{"compound": "SbXeF₇", "space_group": "No. 14", "method": "r²SCAN+rVV10", "formation energy [eV per atom]": -1.89}
{"compound": "CaAu3In2", "space_group": "P6/mmm", "method": "DFT-r2SCAN", "absorption of a small sphere in water (400 to 700 nm) [μm²/μm³]": 22, "absorption of a small sphere in water (700 to 1350 nm) [μm²/μm³]": 4.5}
{"compound": "Na2ClF", "space_group": "P4/nmm", "method": "DFT-r2SCAN", "nearest neighbours (Na–F) [Å]": 2.19, "nearest neighbours (Na–Cl) [Å]": 2.74}
{"compound": "MoFeSr₂O₆", "space_group": "No. 123", "system": "P4/mmm-type order, 67% pairs of dissimilar atoms", "method": "MACE-MPA-0 (machine-learned potential)", "volume [Å³ per atom]": 12.9, "lab value": "MoFeSr2O6 (I4/mmm): volume = 12.28 Å³/atom (diffraction)"}
{"compound": "Al₄GaN₂As₃", "space_group": "No. 119", "method": "DFT-r2SCAN", "lattice constant a [Å]": 3.666, "lattice constant c [Å]": 25.07, "density [g/cm³]": 4.243, "mean distance to the nearest neighbour [Å]": 2.163}
{"compound": "2H-NiBaO₃", "system": "uniaxially strained by -3% along [0001]", "method": "PBEsol+DMFT", "largest lasting moment of a d shell in the paramagnet [μB]": 0.040, "largest instantaneous moment of a d shell [μB]": 1.173}
{"compound": "Ta3SnO8", "space_group": "P2", "method": "PET-OMat-S (machine-learned potential)", "shear modulus (Hill average) [GPa]": 48.46, "Young's modulus (Hill average) [GPa]": 129.4, "Poisson's ratio (Hill average)": 0.335, "longitudinal speed of sound in a polycrystal [km/s]": 4.832, "transverse speed of sound in a polycrystal [km/s]": 2.405, "elastic Debye temperature [K]": 341.4}
{"compound": "Y₂AsN", "space_group": "No. 166", "method": "DFT-HSE06", "computed band gap [eV]": 0.00}
{"compound": "NiNb₂B₃", "space_group": "No. 69", "method": "DFT-r2SCAN", "volume [Å³ per atom]": 10.3}
{"compound": "K₂S₂", "space_group": "No. 189", "method": "r²SCAN+rVV10", "vibrational free energy (50 K) [meV/atom]": 28, "vibrational free energy (100 K) [meV/atom]": 23, "vibrational free energy (200 K) [meV/atom]": 1, "vibrational free energy (298 K) [meV/atom]": -32, "vibrational free energy (600 K) [meV/atom]": -176, "vibrational free energy (1000 K) [meV/atom]": -427}
{"compound": "Sc₈PSe₃S₃", "space_group": "No. 166", "method": "DFT-r2SCAN", "states at the Fermi level [per eV per atom]": 0.46}
{"compound": "Fe₆ZrGe₆", "space_group": "No. 191", "method": "DFT-r2SCAN", "field gradient Vzz (Zr) [×10²¹ V/m²]": -3.37, "field gradient's asymmetry (Zr)": 0.00, "quadrupole coupling size (Zr) [MHz]": 14.3, "highest NQR line (Zr) [MHz]": 4.30, "field gradient Vzz (Fe) [×10²¹ V/m²]": -3.01, "field gradient's asymmetry (Fe)": 0.88}
{"compound": "Ag₃MgCa₂", "space_group": "No. 164", "method": "DFT-r2SCAN", "mean interband ε2 from 800 to 2500 nm": 38}
{"compound": "Ga₈Cu₂Pd", "space_group": "No. 12", "method": "DFT-r2SCAN", "colour CIELAB (L*)": 91, "colour CIELAB (a*)": 0.00, "colour CIELAB (b*)": 1, "colour CIELAB (C*)": 1}
{"compound": "PdV₅", "space_group": "No. 65", "system": "under 4.5 GPa pressure", "method": "MACE-MPA-0 (machine-learned potential)", "lowest optical phonon at the zone centre (negative if imaginary) [cm⁻¹]": 113.0}
{"compound": "ScTaO₇S", "space_group": "No. 1", "method": "r²SCAN+rVV10", "magnetic moment [μB per atom]": 0.00}